Simulation summary

| Compound | Symmetry | Case | Theory | Result | measured |
|---|---|---|---|---|---|
| α-KrF2 | I4/mmm, tetragonal | at 0.5 GPa | HSE06+BSE | lowest direct exciton binding energy 4.437 eV; lowest dipole-allowed exciton energy 4.579 eV | - |
| SrCO3 | R3m | - | HSE06+BSE | lowest direct exciton binding energy 2.417 eV; RI at 589 nm (incl. excitons) 1.717 | SrCO3 (Pnma): refractive index = 1.61 (at 589 nm) |
| BaCO3 | R3m, rhombohedral | +1% biaxial strain in the (0001) plane, other dimensions held | HSE06+BSE | lowest direct exciton binding energy 2.135 eV; RI at 589 nm (incl. excitons) 1.779 | unstrained BaCO3 (witherite, Pnma): refractive index = 1.6 (powder, pigment, direction-averaged) |
| NaAgPbCdCl6 | R3, rhombohedral | - | HSE06+BSE | lowest direct exciton binding energy 0.946 eV; lowest dipole-allowed exciton energy 3.507 eV; RI at 589 nm (incl. excitons) 2.066 | - |
| α-MgH2 | - | at 4.5 GPa | HSE06+BSE | lowest direct exciton binding energy 0.573 eV; lowest dipole-allowed exciton energy 5.647 eV; RI at 589 nm (incl. excitons) 2.206 | MgH2 (P42/mnm) at ambient pressure: refractive index = 1.96 (at 589 nm, greatest principal value) |
| Cs2SiCl6 | Fm-3m, cubic | - | HSE06+BSE | lowest direct exciton binding energy 1.548 eV; RI at 589 nm (incl. excitons) 1.823 | - |
| RbGaH4 | F-43m | +1% biaxial strain in the (111) plane, other dimensions held | HSE06+BSE | lowest direct exciton binding energy 1.303 eV; lowest dipole-allowed exciton energy 5.063 eV; RI at 589 nm (incl. excitons) 1.833 | - |
| calcium oxide CaO | - | +2.4% uniaxial strain along [110] | HSE06+BSE | lowest direct exciton binding energy 0.477 eV; lowest dipole-allowed exciton energy 5.116 eV; RI at 589 nm (incl. excitons) 2.019 | unstrained CaO (lime, cubic, Fm-3m): refractive index = 1.837 (at 589 nm) |
| Cs3SbO4 | Imm2, orthorhombic | on the lattice of Cs3BiO4 | HSE06+BSE | lowest direct exciton binding energy 1.674 eV; lowest dipole-allowed exciton energy 3.197 eV | - |
| CsLi2TeI | I4mm, tetragonal | - | HSE06+BSE | lowest direct exciton binding energy 0.514 eV; lowest dipole-allowed exciton energy 3.179 eV; RI at 589 nm (incl. excitons) 2.253 | - |
| Sr2CuO2F | R-3m, rhombohedral | - | HSE06+BSE | lowest direct exciton binding energy 1.574 eV; lowest dipole-allowed exciton energy 2.858 eV | - |
| sodium scandium tungsten oxide NaScW2O8 | P-3m1, trigonal | - | HSE06+BSE | lowest direct exciton binding energy 1.611 eV; lowest dipole-allowed exciton energy 4.303 eV; absorption edge at α = 10 μm⁻¹ 4.579 eV; optical reflectivity at a wavelength of 589 nm 10.06 %; real refractive index (589 nm) 1.929 | - |
| magnesium zinc oxide Mg5ZnO6 | P-6m2, hexagonal | +2% biaxial strain in the (11-20) plane, other dimensions held | HSE06+BSE | lowest direct exciton binding energy 0.770 eV; lowest dipole-allowed exciton energy 3.617 eV; RI at 589 nm (incl. excitons) 1.796 | - |
| SbP | R3m, rhombohedral | nanosheet, 1 layer | HSE06+BSE | lowest direct exciton binding energy 0.648 eV; lowest dipole-allowed exciton energy 2.051 eV | - |
| rubidium silver calcium hydride RbAgCaH4 | I4mm, tetragonal | on the lattice of RbKCaH4 | G0W0+BSE | lowest direct exciton binding energy 0.933 eV; lowest dipole-allowed exciton energy 3.285 eV; RI at 589 nm (incl. excitons) 2.071 | - |
| sodium lithium bismuth iodide NaLi2BiI6 | R3, rhombohedral | - | HSE06+BSE | lowest direct exciton binding energy 0.539 eV; lowest dipole-allowed exciton energy 3.001 eV; RI at 589 nm (incl. excitons) 2.634 | - |
| barium magnesium oxide BaMg2O3 | Immm, orthorhombic | -2.25% biaxial strain in the (010) plane | HSE06+BSE | lowest direct exciton binding energy 0.571 eV; RI at 589 nm (incl. excitons) 2.012 | - |
| CsSnGaCl6 | P312 | - | HSE06+BSE | lowest direct exciton binding energy 1.257 eV; lowest dipole-allowed exciton energy 2.752 eV; RI at 589 nm (incl. excitons) 1.999 | - |
| AlB2N3 | I-4m2, tetragonal | +0.75% biaxial strain in the (110) plane | HSE06+BSE | lowest direct exciton binding energy 0.315 eV; RI at 589 nm (incl. excitons) 2.179 | - |
| AlSBr | C2/m, monoclinic | - | HSE06+BSE | lowest direct exciton binding energy 0.890 eV; RI at 589 nm (incl. excitons) 2.034 | - |
| KAgC2N2 | R-3m, rhombohedral | -3% uniaxial strain along [1-100], other dimensions held | HSE06+BSE | lowest direct exciton binding energy 1.563 eV; lowest dipole-allowed exciton energy 3.090 eV; RI at 589 nm (incl. excitons) 1.833 | unstrained KAgC2N2 (P-31c): refractive index = 1.492 (powder, at 589 nm, in the basal plane, grain immersion in index oils) |
| Cs2LiNF6 | Fm-3m, cubic | at 9 GPa | G0W0+BSE | lowest direct exciton binding energy 2.186 eV; lowest dipole-allowed exciton energy 3.722 eV; RI at 589 nm (incl. excitons) 1.875 | - |
| nickel molybdenum fluoride NiMoF6 | R-3, rhombohedral | +1.2% uniaxial strain along [0001] | evGW+BSE | lowest direct exciton binding energy 3.237 eV; lowest dipole-allowed exciton energy 3.917 eV | - |
| LiICl2 | P6_3/mmc, hexagonal | at 2 GPa | HSE06+BSE | lowest direct exciton binding energy 0.744 eV | - |
| XeF2 | I4/mmm, tetragonal | - | HSE06+BSE | lowest direct exciton binding energy 3.495 eV; lowest dipole-allowed exciton energy 2.748 eV | - |
| LiAlO2 | P63/mmc | - | HSE06+BSE | lowest direct exciton binding energy 0.602 eV; lowest dipole-allowed exciton energy 5.097 eV; RI at 589 nm (incl. excitons) 1.785 | LiAlO2 (phase not stated): refractive index = 1.6223 (at 589 nm, middle principal value) |
| YVO4 | I41/amd | - | HSE06+BSE | lowest direct exciton binding energy 1.082 eV; lowest dipole-allowed exciton energy 3.894 eV; RI at 589 nm (incl. excitons) 2.122 | refractive index = 2.1 (tetragonal, single crystal, average index) |
| Li3PSe4 | I-42m | - | HSE06+BSE | lowest direct exciton binding energy 0.629 eV | - |
| Ba2ScAuO6 | Fm-3m | - | HSE06+BSE | lowest direct exciton binding energy 0.858 eV | - |
| rhombohedral S | R-3 | at 2 GPa | HSE06+BSE | lowest direct exciton binding energy 0.482 eV; RI at 589 nm (incl. excitons) 2.682 | S (Fddd) at ambient pressure: refractive index = 2.038 (native sulphur) |
| magnesium zirconium oxide Mg6ZrO8 | Fm-3m, cubic | - | HSE06+BSE | lowest direct exciton binding energy 1.769 eV; lowest dipole-allowed exciton energy 4.623 eV; RI at 589 nm (incl. excitons) 1.842 | - |